Computed values

According to DFT (r2SCAN), RbZn4(BO3)3 (P2/c) has an electronic permittivity of 2.80, an ionic permittivity of 4.60, a refractive index of 1.67, a birefringence of 0.082, a reflectance below the gap of 0.063 and an electronic polarisability of 19.4 Å³ per formula unit.
According to DFT (PBEsol), Sn (Pbam) has a volume of 36 Å³/atom. In the lab, Sn (I41/amd) shows a volume of 27.06 Å³/atom (298 K, diffraction).
According to r²SCAN+rVV10 with HSE06 band edges, Pnma PtSi(100) on Pnma Sb2S3(100) (remark: this method failed a lab check: a barrier's change between two metals on one substrate) has an electron barrier of 0.99 eV and a hole barrier of 0.80 eV.
At the DFT (r2SCAN) level, InGaS₃ (#169) shows an energy of formation of -0.8 eV/atom.
At the r²SCAN+rVV10 level, Rb₂GeOSe₂ (#2) shows an energy above hull of 0.0 meV/atom, a cohesive energy of 3.70 eV/atom and a density of 3.83 g/cm³.
According to BLYP, Y₂AuIn (#123) (remark: doubtful) has a mean Fermi velocity of 4.176 10⁵ m/s.
At the DFT (r2SCAN) level, Mg₇Si₈O₂₂(O₂) (#12) shows an electron mass (at 29° from the normal to the ab plane) of 8.0 m_e and an electron mass (at 3° from [10−1]) of 22 m_e.
According to r²SCAN+rVV10, YbCd₂Sb₂ (#164) has an elastic constant (C11) of 83.2 GPa, an elastic constant (C12) of 40.2 GPa, an elastic constant (C13) of 30.2 GPa, an elastic constant (C33) of 76.5 GPa, an elastic constant (C44) of 18.8 GPa and an elastic constant (C14) of 2.6 GPa.
At the r²SCAN+U+rVV10 level, Bi₂CoO₃(SO₄) (#57) shows a density of 6.90 g/cm³.
At the DFT (r2SCAN) level, Ba₂CaIn₃Sn₄ (#115) shows a mean Bader charge (Ba) of 1.27 e, a mean Bader charge (Ca) of 1.33 e, a mean Bader charge (In) of -0.22 e and a mean Bader charge (Sn) of -0.80 e.
At the DFT (r2SCAN) level, CsV4O10 (C2/m) shows a volume of 14 Å³/atom.
At the DFT (r2SCAN) level, YScCuAg (P4mm) shows a field gradient Vzz (Y) of -3.59 ×10²¹ V/m², a field gradient's asymmetry (Y) of 0.00, a field gradient Vzz (Sc) of 1.34 ×10²¹ V/m², a field gradient's asymmetry (Sc) of 0.00, a quadrupole coupling size (Sc) of 7.14 MHz and a highest NQR line (Sc) of 1.53 MHz.
According to HSE06 with spin–orbit coupling, the InAs₀.₅₆₂₅P₀.₃₇₅Sb₀.₀₆₂₅/InAs₁₋ₓPₓ (x = 0.0625) heterojunction (substrate: GaSb(001)) has an electron barrier from the first layer into the second of -0.132 eV, a hole barrier from the first layer into the second of -0.006 eV, a calculated first layer's gap of 0.441 eV and a calculated second layer's gap of 0.303 eV.
At the DFT (r2SCAN) level, LaAu₉Ga₃ (#12) shows a mean Bader charge (La) of 1.76 e, a mean Bader charge (Au) of -0.40 e and a mean Bader charge (Ga) of 0.63 e.
According to r²SCAN+rVV10, Laves phase CsBi₂ has an energy of formation of -0.4 eV/atom.
According to DFT (r2SCAN), Mn₅Ge (#65) has a mean Bader charge (Mn) of 0.17 e and a mean Bader charge (Ge) of -0.87 e.
According to DFT (r2SCAN), KCuF₅ (#74) has a distance to the next valence band of its spin of 0.00 eV.
According to HSEsol, a W dopant on a Ni site in Cu3Au-type Ni₃Sn (1 in 24) has a density of states within about 0.4 eV of the Fermi level of 0.426 states/eV per atom.
According to DFT (r2SCAN), Y3InN (Pm-3m) has an electrons per atom (filled shells, Y 4d) of 1.9, a band centre from the Fermi level (filled shells, Y 4d) of -2.36 eV, an electrons per atom (filled shells, In 5s) of 1.1, a band centre from the Fermi level (filled shells, In 5s) of -6.07 eV, an electrons per atom (filled shells, In 5p) of 2.6 and a band centre from the Fermi level (filled shells, In 5p) of -1.89 eV.
At the SOGGA level, TiCuNi3Al (Amm2) shows a density of states within about 0.2 eV of the Fermi level of 0.733 states/eV per atom.
According to r²SCAN+U+rVV10, MgMn₃Cl₈ (#166) has a net moment of 0.0 μB/atom.
At the r²SCAN+U level, K₂Ni₂TeO₆ (#12) shows an energy of formation of -1.5 eV/atom.
At the HSE06+D3 level, AuSbP₂F₁₂ (#64) shows a calculated least direct gap of 5.39 eV, a calculated band gap with spin-orbit coupling of 5.22 eV, a density of 3.89 g/cm³ and an energy above competing phases of 142 meV/atom.
At the HSE06 with spin–orbit coupling level, AgGeSiP₃ (#8) shows a undoped conductivity over relaxation time (300 K) of 0.0053 ×10¹⁸ per Ω m s, a undoped conductivity over relaxation time (600 K) of 0.34 ×10¹⁸ per Ω m s and a undoped conductivity over relaxation time (900 K) of 1.8 ×10¹⁸ per Ω m s.
According to DFT (r2SCAN), Sc₆AlBi₂ (#189) has a states at the Fermi level of 0.69 per eV per atom.
According to DFT (r2SCAN), Eu2Au2Sn5 (P21/m) has an electrons per atom (filled shells, Eu 5d) of 1.8, a band centre from the Fermi level (filled shells, Eu 5d) of -3.28 eV, an electrons per atom (filled shells, Eu 4f) of 6.9, a band centre from the Fermi level (filled shells, Eu 4f) of -0.42 eV, an electrons per atom (filled shells, Au 5d) of 9.6 and a band centre from the Fermi level (filled shells, Au 5d) of -5.15 eV.
At the hybrid DFT (HSE06) level, a pair made of a C dopant on an Al site and a Ti dopant on an Al site in corundum (Al₂O₃) shows a binding energy (positive if they attract) (C_Al(+1) + Ti_Al(+1) → C_Al–Ti_Al(+2)) of 0.56 eV.
At the an optimally tuned hybrid with spin-orbit coupling level, CaIn₂P₂ (#194) shows a calculated band gap of 1.2 eV.
According to r²SCAN shifted to the HSE06 gap, LiAc₄CuO₈ (#65) has a refractive index at long wavelengths of 2.10, an electronic permittivity of 4.43, a refractive index at 589 nm of 2.35, a birefringence at long wavelengths of 0.183, a birefringence at 589 nm of 0.367 and an onset of direct absorption at 1 per μm of 2.00 eV.
According to r²SCAN with HSE06 band edges, an Y monovacancy in rhombohedral YOF (#166) has a zero phonon line (electron capture at charge -2) of 4.48 eV, a relaxation energy (electron capture at charge -2) of 1.36 eV, a mean phonon energy (electron capture at charge -2) of 45 meV, a lower bound on the Huang Rhys factor (electron capture at charge -2) of 30.4, a classical barrier to nonradiative capture (electron capture at charge -2) of 1.79 eV and an emission peak if radiative (electron capture at charge -2) of 3.12 eV.
At the DFT (r2SCAN) level, MgZn2Al3 (Immm) shows an absorption of a small sphere in water (400 to 700 nm) of 5.5 μm²/μm³ and an absorption of a small sphere in water (700 to 1350 nm) of 2.8 μm²/μm³.
At the BEEF-vdW level, Pt₃CuSi₆ (#166) shows an energy of formation of -0.3 eV/atom.